{"compound": "PuCsBr₂Cl₆", "space_group": "P1̄", "method": "r2SCAN+U", "μ_Pu [Bohr magnetons]": 3.30}
{"compound": "InMn₇N₂", "space_group": "P4/mmm", "method": "r2SCAN", "μ_In [Bohr magnetons]": -0.04, "μ_N [Bohr magnetons]": -0.04}
{"compound": "YMn4Se8", "space_group": "R-3m", "method": "r2SCAN", "μ_Y [Bohr magnetons]": 0.08}
{"compound": "Pb4Eu3BiO14", "space_group": "R-3m", "method": "r2SCAN", "μ_Eu [Bohr magnetons]": 6.01}
{"compound": "AuNi₄La", "space_group": "F4̄3m", "method": "r2SCAN", "μ_La [Bohr magnetons]": -0.08, "μ_Ni [Bohr magnetons]": 0.46}
{"compound": "ScZrCo10", "space_group": "Pmmm", "method": "r2SCAN", "μ_Sc [Bohr magnetons]": -0.38, "μ_Zr [Bohr magnetons]": -0.42}
{"compound": "GdCo4B", "space_group": "P6/mmm", "method": "r2SCAN", "μ_B [Bohr magnetons]": 0.07}
{"compound": "VCrGaO₆", "space_group": "P4₂nm", "method": "r2SCAN+U", "μ_Cr [Bohr magnetons]": 1.76, "μ_V [Bohr magnetons]": 0.11}
{"compound": "Pt₄RuW", "space_group": "C2/m", "method": "r2SCAN", "μ_Ru [Bohr magnetons]": 0.61}
{"compound": "IrMgLi₂O₄", "space_group": "P2/m", "method": "r2SCAN", "μ_Ir [Bohr magnetons]": 0.46}
{"compound": "VUSrO₆", "space_group": "P312", "method": "r2SCAN+U", "μ_U [Bohr magnetons]": 0.11, "μ_V [Bohr magnetons]": 0.78}
{"compound": "PuNa₂KI₆", "space_group": "R3", "method": "r2SCAN+U", "μ_Pu [Bohr magnetons]": 4.93}
{"compound": "TiZnBaF₇", "space_group": "P2₁/c", "method": "r2SCAN+U", "μ_Ti [Bohr magnetons]": 0.69}
{"compound": "Ti2MoCo", "space_group": "P4/mmm", "method": "r2SCAN", "μ_Ti [Bohr magnetons]": -0.26, "μ_Mo [Bohr magnetons]": 0.15, "μ_Co [Bohr magnetons]": 1.08}
{"compound": "rhombohedral chromium(III) chloride", "space_group": "R3̄", "method": "r2SCAN+U+rVV10", "μ_Cr [Bohr magnetons]": 2.74, "measured": "ordered moment 2.86 μB (single crystal, for Cr, 5.5 K, single-crystal neutron diffraction)"}
{"compound": "Sr8Mg2Au", "space_group": "C2/m", "method": "r2SCAN", "μ_Mg [Bohr magnetons]": 0.03}
{"compound": "Ba2UBe2P4", "space_group": "C2/m", "method": "r2SCAN", "μ_U [Bohr magnetons]": 1.87}
{"compound": "MoCdLi₂F₈", "space_group": "C2/m", "method": "r2SCAN+U", "μ_Mo [Bohr magnetons]": 1.08}
{"compound": "PuNaCl₄", "space_group": "P4/mmm", "method": "r2SCAN+rVV10", "μ_Pu [Bohr magnetons]": 4.79}
{"compound": "Cu₂Pt₅Fe", "space_group": "I4/mmm", "method": "r2SCAN", "μ_Fe [Bohr magnetons]": 3.56, "μ_Cu [Bohr magnetons]": 0.06}
{"compound": "cubic SRO", "method": "r2SCAN", "μ_Ru [Bohr magnetons]": 1.17, "μ_O [Bohr magnetons]": 0.18, "measured": "SrRuO3 (Pnma): ordered moment 1.4 μB (for Ru, neutron powder diffraction)"}
{"compound": "ordered Ta₀.₅Nb₀.₅Ni₇", "space_group": "P4/mmm", "method": "r2SCAN", "μ_Ta [Bohr magnetons]": -0.06, "μ_Nb [Bohr magnetons]": -0.09}
{"compound": "Al₂NiLa₃O₉", "space_group": "P321", "method": "r2SCAN+U", "μ_Ni [Bohr magnetons]": 1.16}
{"compound": "CrPbKF₆", "space_group": "P3̄1c", "method": "r2SCAN+U", "μ_Cr [Bohr magnetons]": 2.42}
{"compound": "Li4NiV3(PO4)4", "space_group": "Pm", "method": "r2SCAN+U", "μ_Ni [Bohr magnetons]": -1.71}
{"compound": "Ta₂CrS₆", "space_group": "C2/m", "method": "r2SCAN+rVV10", "μ_Cr [Bohr magnetons]": 2.54, "μ_Ta [Bohr magnetons]": -0.06}
{"compound": "Na₂VSiO₇C", "space_group": "P2₁/m", "method": "r2SCAN+U", "μ_V [Bohr magnetons]": 0.79}
{"compound": "CrGd₂BaO₅", "space_group": "Immm", "method": "r2SCAN+U", "μ_Ba [Bohr magnetons]": 0.07, "μ_Gd [Bohr magnetons]": 6.91, "μ_Cr [Bohr magnetons]": -2.26}
{"compound": "TiZnSb", "space_group": "P4/nmm", "method": "r2SCAN", "μ_Ti [Bohr magnetons]": 0.27}
{"compound": "Pd₂CeGe", "space_group": "Pnma", "method": "r2SCAN", "μ_Ce [Bohr magnetons]": 0.97}
{"compound": "Co₈HfMg₃", "space_group": "P3m1", "method": "r2SCAN", "μ_Hf [Bohr magnetons]": -0.37}
{"compound": "Rb3TlCe3Se8", "space_group": "R-3m", "method": "r2SCAN+rVV10", "μ_Ce [Bohr magnetons]": 0.64}